Computed values

| Compound | Symmetry | System | Method | Remark | Result | experimental value |
|---|---|---|---|---|---|---|
| PaNi₃(101̄0) surface | P6₃/mmc | no spin | r2SCAN meta-GGA | - | γ_surf 1.74 J/m2 | - |
| W₂B | Pbcn | - | MS2 | doubtful: it includes the strain energy of another functional's geometry | ΔHf -0.01 eV/atom | W2B (tetragonal C16 CuAl2-type, I4/mcm): formation enthalpy = -65.3 kJ/mol, or -0.226 eV/atom (298 K) |
| W2Mo8Cr | C2/m | (100) surface, 7.6 Å film | MS1 | - | calculated Eg 0.00 eV | - |
| Ba₂ZnB₆O₁₂ | P1̄ | p-type carriers | r2SCAN + SOC | - | thermoelectric power at 600 K and a carrier density of 1e+18 cm⁻³ 698 μV K⁻¹; thermoelectric power at 600 K and a carrier density of 1e+19 cm⁻³ 500 μV K⁻¹; thermoelectric power at 600 K and a carrier density of 1e+20 cm⁻³ 300 μV K⁻¹; thermoelectric power at 600 K and a carrier density of 1e+21 cm⁻³ 92 μV K⁻¹ | - |
| monoclinic ZrO₂ | P2₁/c | (Sr_Zr + Hᵢ) complex | PBE0 | the host may rearrange around Sr_Zr–H_i(+1) | E(-1/+1) - E_VBM 1.48 eV | - |
| RbCaNbS₄ | P2₁/m | - | r2SCAN+rVV10 | - | NN Nb–S separation 2.25 Å; NN Ca–S separation 2.88 Å; NN Rb–S separation 3.26 Å | - |
| Y₄Cu₃In | R3̄m | - | r2SCAN meta-GGA | - | free-carrier plasma energy without interband screening 3.66 eV; lowest unscreened intraband plasma energy over electric-field directions 3.60 eV; lowest plasmon frequency 12.18 eV; localized surface plasmon resonance quality factor −ε1/ε2 at 633 nm 0.04; solar absorptance of an opaque sample 46 %; luminous transmittance T_lum for a 10 nm thin film 39 % | - |
| Cu3Au-type ScPt₃ | - | v_Pt×, Pt-rich | r2SCAN meta-GGA | - | ΔEf 2.08 eV | - |
| C₄H₅LiO₂ | C2/c | conduction-band electrons | r2SCAN + SOC | The electrons are so heavy that they may hop rather than move in bands, which the calculation assumes | thermoelectric power at room temperature and a carrier density of 1e+18 cm⁻³ -752 μV K⁻¹; thermoelectric power at room temperature and a carrier density of 1e+19 cm⁻³ -553 μV K⁻¹; thermoelectric power at room temperature and a carrier density of 1e+20 cm⁻³ -355 μV K⁻¹; thermoelectric power at room temperature and a carrier density of 1e+21 cm⁻³ -156 μV K⁻¹ | - |
| CaScO(BO3) | Pnma | - | r2SCAN meta-GGA | - | bulk modulus 122 GPa | - |
| InSiSe₃ | P3̄1m | S_Se, in the growth that favours it most | r2SCAN+rVV10 with HSE06 band edges | - | formation energy (EF = Eg/2) 0.10 eV | - |
| SmCrTeO₆ | P3̄1c | - | r2SCAN+U | - | equilibrium crystal shape (ECS) elongation 1; flatness of the Wulff polyhedron 1.15; largest {hkl} Wulff area fraction 38 %; weighted surface energy of the Wulff shape 1.32 J/m2; energy of formation for a particle 5 nanometres in size -2.260 eV/atom; degree of sphericity of the equilibrium crystal habit 0.96 | - |
| NbFeSi | Pnma | - | r2SCAN meta-GGA | - | free-carrier plasma frequency 2.46 eV; rms Fermi velocity ⟨v_F²⟩^(1/2) 2.27 ×10⁵ m/s; figure of merit ρ0λ 20.0 ×10⁻¹⁶ Ω m²; smallest principal plasma frequency 2.35 eV; largest principal plasma frequency 2.53 eV; ρ0λ along the best axis 18.8 ×10⁻¹⁶ Ω m² | - |
| Mn₂NbS₆ | C2/m | - | r2SCAN+rVV10 | - | normalized volume derivative of the magnetic moment, (V/M)(dM/dV) 0.32; incompressibility K 32.4 GPa | - |
| HfZr5Rh4Cu2 | I4mm | +1.5% biaxial strain in the (110) plane | r2SCAN meta-GGA | - | lowest zone-center optical phonon frequency (negative if imaginary) 27.71 cm^-1 | - |
| Ti₃Pt on SiGe(110) | - | - | r2SCAN with HSE06 band edges | this method failed its lab check | n-type barrier height 0.47 eV; p-type barrier height 0.56 eV | - |
| Ti₂Pb | P6₃/mmc | - | r2SCAN meta-GGA | - | density 8.841 g/cm³; avg. NN distance rNN 2.798 Å; unit-cell edge length a 4.805 Å; cell length c 5.691 Å; average distance from the Pb site to its 11 nearest neighbors 2.975 Å | - |
| ZnCr₂Se₄ | Fd3̄m | - | GGA-PBEsol | - | density 5.709 g/cm³; avg. NN distance rNN 2.456 Å; unit-cell edge length a 10.41 Å; average distance d_avg from Zn to the 4 nearest atoms 2.437 Å | density = 5.49 g/cm³ (spinel, pycnometric), a = 10.498 Å (cubic spinel, 300 K, X-ray diffraction) |
| CaMgAu4Sn2 | R-3m | - | r2SCAN meta-GGA | elastically unstable | density 10.8 g/cm³ | - |
| Dy₂Co(SO₄)₂(TeO₃)₂ | P1̄ | - | r2SCAN+U | - | F_vib including zero-point energy at 50 K 79 meV per atom; F_vib including zero-point energy at 100 K 77 meV per atom; F_vib including zero-point energy at 200 K 66 meV per atom; F_vib including zero-point energy at 298 K 49 meV per atom; F_vib including zero-point energy at 600 K -38 meV per atom; F_vib including zero-point energy at 1000 K -206 meV per atom | - |
| YPd₃Zn₉ | C2/m | - | r2SCAN meta-GGA | - | volume-specific absorption cross-section σ_abs/V of a small sphere in H₂O (400–700 nm) 24 μm²/μm³; volume-specific absorption cross-section σ_abs/V of a small sphere in H₂O (700–1350 nm) 2.9 μm²/μm³ | - |
| LuCo2Si2 | P4/nmm | - | r2SCAN meta-GGA | - | ΔHf -0.67 eV/atom | - |
| MgRh2 | P63/mmc | - | r2SCAN meta-GGA | - | bulk modulus 169 GPa | - |
| LaAg2Zn | R-3m | (11-20) surface, 6.9 Å film | HSE06 hybrid DFT | - | calculated Eg 0.00 eV | - |
| Zr5Al3N | P63/mcm | - | r2SCAN meta-GGA | - | free-carrier plasma frequency 2.77 eV; rms Fermi velocity ⟨v_F²⟩^(1/2) 2.88 ×10⁵ m/s; figure of merit ρ0λ 20.4 ×10⁻¹⁶ Ω m²; smallest principal plasma frequency 1.84 eV; largest principal plasma frequency 4.03 eV; ρ0λ along the best axis 10.0 ×10⁻¹⁶ Ω m² | - |
| VNIF3 | P-1 | - | r2SCAN+D3(BJ) | - | lowest zone-center optical phonon frequency (negative if imaginary) 47.01 cm^-1; direction-averaged optical dielectric constant 3.507; long-wavelength refractive index n∞ averaged over polarisation directions 1.873 | - |
| Li2O2 | P-6m2 | - | r2SCAN meta-GGA | signs depend on the cell's orientation | ionic Pockels tensor component r22^ion 0.89 pm/V | - |
| VFeCoGa | F4̄3m | Va_Co×, 32-atom cell | r2SCAN meta-GGA | doubtful | mean radial shift ⟨Δr⟩ of the defect's first neighbours (negative if inward) -0.082 Å; maximum host-atom displacement Δr_max 0.100 Å | - |
| cyclohexasulfur (S) | - | -1.5% biaxial strain in the (11-20) plane | PET-MAD-S 1.6+D3(BJ) (machine-learned potential) | - | E_strained − E_unstrained 0.636 meV per atom; mean in-plane normal stress in the tension-positive convention -0.323 GPa | - |
| CdAl2SiN4 | I-42m | at 10 GPa | GGA-PBEsol | - | calculated minimum direct energy gap 3.356 eV | - |
| Ni₂GeF₈ | C2/m | - | r2SCAN+U | - | Néel point 18 K; mean-field ordering temperature 64 K; Weiss temperature -59 K | - |
| GaAl₂Te₃ | C2/m | p-type carriers | r2SCAN + SOC | - | (S²σ/τ)_max at room temperature 7.2 ×10¹⁰ W/(m K² s); (S²σ/τ)_max at T = 600 K 16 ×10¹⁰ W/(m K² s); (S²σ/τ)_max at T = 900 K 25 ×10¹⁰ W/(m K² s) | - |